DFT results

TiCrNiAl in F4̄3m, cubic, ε_[001] = -2.4%, uniaxial | DFT-PBEsol | lowest ω_opt(Γ) (< 0 if imaginary): 217.2 cm⁻¹
V₄In₃ in P6/mmm, hexagonal | DFT (r2SCAN) (remark: not the ground state; doubtful) | formation energy: 0.43 eV atom⁻¹
Sc₅WRu₆ in Cmmm, orthorhombic, (001)-oriented surface, half a layer of Sc termination above 3 Ru | DFT (r2SCAN) | direction-averaged surface stress (tensile positive): 1.8 N/m
BaSrCu₂Ge₂ in P3̄m1, trigonal | DFT (r2SCAN) | Ba 5p orbital occupancy per atom: 6.0 | occupied Ba 5p band center relative to the Fermi level: -13.38 eV | Cu 3d orbital occupancy per atom: 9.7 | occupied Cu 3d band center relative to the Fermi level: -2.84 eV | Ge 4s orbital occupancy per atom: 1.7 | occupied Ge 4s band center relative to the Fermi level: -8.02 eV
BiCuMnGeO₆ in Pnma, orthorhombic | r2SCAN+U | magnetic moment per atom: 0.00 μB/atom
C₂₈H₂₈CoN₂O₁₂ in P1̄, triclinic | r2SCAN+rVV10 | bulk modulus B: 25 GPa
Ba4InSbO8 in Cmmm, at 600 K | DFT (r2SCAN) | Λ_median of heat-carrying phonons: 12 nm | median phonon group velocity (heat-carrying modes): 2.5 km/s | median heat-carrier lifetime: 4.4 ps
C₂N₂Te₃ in Pnma, orthorhombic | r2SCAN+D3(BJ) | maximum distance from Te to its first-shell neighbors: 2.730 Å
AlB2 in P6/mmm | DFT (r2SCAN) | density: 3.18 g cm⁻³ | atomization energy per atom: 5.37 eV atom⁻¹ | D(E_F): 0.116 per eV per atom [experiment: density = 3.16 g/cm³]
PrZn₃ in Pnma, orthorhombic | DFT (r2SCAN) | ρλ figure of merit along the worst transport axis: 19.5 ×10⁻¹⁶ Ω m²
rhombohedral lanthanum cobalt manganite | r2SCAN+U | minimum manganese–oxygen bond distance d_min: 1.91 Å | minimum cobalt–oxygen bond distance d_min: 2.05 Å | minimum lanthanum–oxygen bond distance d_min: 2.42 Å
Ti₂FeIr₂PdAl₂ in P4̄m2, tetragonal | hybrid DFT (HSE06) (remark: without LO-TO splitting) | highest Γ-point phonon frequency: 373 cm⁻¹
K₂CdSn in Cmcm, orthorhombic, temperature: 300 K | DFT (r2SCAN) | lattice thermal conductivity: 0.77 W/m-K | isotopically pure κ_ph: 0.77 W/m-K | κ_L at 100 nm grain size: 0.62 W/m-K | lattice thermal diffusivity (D_lat): 0.71 mm²/s | isochoric volumetric heat capacity: 1.08 MJ/(m³ K) | C_v-weighted anharmonic phonon linewidth as % of frequency: 3.7
LaNi₄Si in Cmmm, orthorhombic, (010)-oriented surface, half a layer of LaSi termination above Ni | DFT (r2SCAN) | change in distance of the outermost La atoms from the slab midplane on relaxation: -0.21 Å | change in distance of the outermost Si atoms from the slab midplane on relaxation: -0.29 Å
In₂Ga₃As₄Sb in I4̄m2, tetragonal | DFT (r2SCAN) | lattice constant a: 4.191 Å | unit cell dimension c: 29.79 Å | density: 5.462 g cm⁻³ | average nearest-neighbor distance: 2.547 Å | distance from gallium to the closest atom in its first coordination shell: 2.492 Å | maximum distance from Ga to its first-shell neighbors: 2.499 Å
TiSi₂C₃ in P3m1, trigonal, (101̄0) in-plane biaxial strain of +1%, no out-of-plane cell relaxation | hybrid DFT (HSE06) | calculated electronic band gap: 1.85 eV
CsCl-type AuMg | WC | V/N: 17.6 Å³/atom [experiment: volume = 17.48 Å³/atom (diffraction)]
monolayer PtSe2 on VTe2 | r2SCAN+rVV10 | W_ad (unrelaxed): 0.298 J/m^2 | vertical separation d_z at the interface: 3.41 Å | work function Φ of the contact: 4.829 eV | vacuum-level shift ΔE_vac upon sheet adsorption: 0.130 eV
Mg₂Mn(PO₄)₂ in P2₁/c, monoclinic | r2SCAN+U | antiferromagnetic transition temperature: 5.0 K | magnetic transition temperature from mean-field theory (MFT): 7.3 K | Weiss temperature: -8.4 K | spin-wave bandwidth: 0.81 meV | max. magnon speed: 0.52 km/s | minimum magnon velocity v_min: 0.18 km/s
Ba₃Si₄P₆ in P2₁/m, monoclinic | DFT (r2SCAN) | single-crystal elastic constant C44: 25.9 GPa | single-crystal elastic constant C55: 51.1 GPa | single-crystal elastic constant C66: 26.8 GPa | single-crystal elastic constant C15: -1.2 GPa | single-crystal elastic constant C25: 0.2 GPa | single-crystal elastic constant C35: -0.3 GPa
TiAgZn₆ in P4/mmm, tetragonal, Al_Zn center (next to 2 Ag, 2 Ti and 8 Zn), site fraction 1/24 | DFT (r2SCAN) | substitution energy: 0.00 eV
CaBi2Ta2O9 in Cmc21 | DFT (r2SCAN) | magnetic moment per atom: 0.00 μB/atom
indium disilicate (In₂Si₂O₇) in Fd3̄m, cubic, (001) plane strained biaxially by +1% | GAM (remark: doubtful) | harmonic mean of the directional hole effective masses: 1.757 mₑ
SrRhBi in P2₁/m, monoclinic, (010)-oriented surface, 4.5 Å thin film | HSEsol | density of states N(E) averaged over approximately E_F ± 0.2 eV: 0.735 states/eV per atom
Mg2HfZr7Zn2 in I4mm, +3% uniaxial strain along [001] | MS1 | density of states N(E) averaged over approximately E_F ± 0.4 eV: 0.871 states/eV per atom | energy difference ΔE with respect to the unstrained lattice: 1.873 meV atom⁻¹ | tension-positive uniaxial stress: 1.148 GPa
ZrTi₃N₄ in Cmmm, orthorhombic | DFT (r2SCAN) | F_vib including zero-point energy at 50 K: 69 meV atom⁻¹ | F_vib including zero-point energy at 100 K: 68 meV atom⁻¹ | F_vib including zero-point energy at 200 K: 61 meV atom⁻¹ | F_vib including zero-point energy at 298 K: 47 meV atom⁻¹ | F_vib including zero-point energy at 600 K: -30 meV atom⁻¹ | F_vib including zero-point energy at 1000 K: -189 meV atom⁻¹
Co₂TiSi in Fm3̄m, cubic | DFT (r2SCAN) | unscreened free-carrier plasma energy ħω_p: 2.98 eV | lowest plasmon energy ħω_pl: 20.47 eV | α_s (opaque sample): 55 % | T_vis of a 10 nm film: 25 % | mean ε2 over 800–2500 nm (interband only, no Drude term): 9.0
BaTiAs₂O₈ in P3̄, trigonal, neutral Ti_As center, 36-atom supercell | DFT (r2SCAN) | M_tot per cell: 1 μB | maximum spin magnetic moment on a single atom: 0.154 μB
Mg₄SiGeO₈ in F4̄3m, cubic | DFT (LDA) (remark: doubtful: it includes the strain energy of another functional's geometry) | formation energy: -2.96 eV atom⁻¹
HfFe₂Si₂ in I4/mmm, tetragonal | DFT (r2SCAN) | unscreened free-carrier plasma energy ħω_p: 3.04 eV | minimum unscreened plasma energy over polarizations: 2.98 eV | lowest plasmon energy ħω_pl: 19.21 eV | α_s (opaque sample): 44 % | T_vis of a 10 nm film: 23 % | width of the energy range where the principal components of Re ε differ in sign: 0.00 eV
YNi₃Be₂ in P6/mmm, hexagonal | DFT (r2SCAN) | avg. Bader charge (Y): 1.68 e | avg. Bader charge (Ni): -1.49 e | avg. Bader charge (Be): 1.39 e
CaNiSb₂ in P4/nmm, tetragonal | DFT-PBEsol | lattice constant a: 4.314 Å | unit cell dimension c: 9.643 Å | density: 6.336 g cm⁻³ | average nearest-neighbor distance: 2.817 Å